Calculated properties

B$_4$AsN$_3$ (#215) by PBEsol -> average linear CTE at 300 K 3.895 10⁻⁶/K, Grüneisen constant γ at 300 K 1.148, C$_p$ at 300 K 101.76 J/(mol K), entropy S at T = 298.15 K 60.256 J/(mol K)
rock-salt HfB (Fm-3m) by PET-OMAD-S (machine-learned potential) -> average linear CTE at 300 K 7.322 10⁻⁶/K, Grüneisen constant γ at 300 K 1.656, C$_p$ at 300 K 39.54 J/(mol K), entropy S at T = 298.15 K 44.80 J/(mol K)
diamond cubic silicon (Si) by PBEsol -> average linear CTE at 300 K 2.265 10⁻⁶/K, Grüneisen constant γ at 300 K 0.386, C$_p$ at 300 K 19.98 J/(mol K), entropy S at T = 298.15 K 19.66 J/(mol K) [observed: linear thermal expansion coefficient 2.59 10⁻⁶/K (diamond, 300 K), Grüneisen parameter 0.44 (single crystal, 300 K), heat capacity 19.8 J/(mol K) (diamond, 298 K), standard entropy 18.8 J/(mol K) (298.15 K, evaluated compilation)]
rock-salt sodium bromide (NaBr) by PBEsol -> average linear CTE at 300 K 40.08 10⁻⁶/K, Grüneisen constant γ at 300 K 1.679, C$_p$ at 300 K 51.52 J/(mol K), entropy S at T = 298.15 K 86.38 J/(mol K) [observed: linear thermal expansion coefficient 41.8 10⁻⁶/K (cubic, single crystal), Grüneisen parameter 1.57 (298 K), heat capacity 51.38 J/(mol K) (298 K), standard entropy 86.82 J/(mol K) (single crystal, 298.15 K, low-temperature calorimetry)]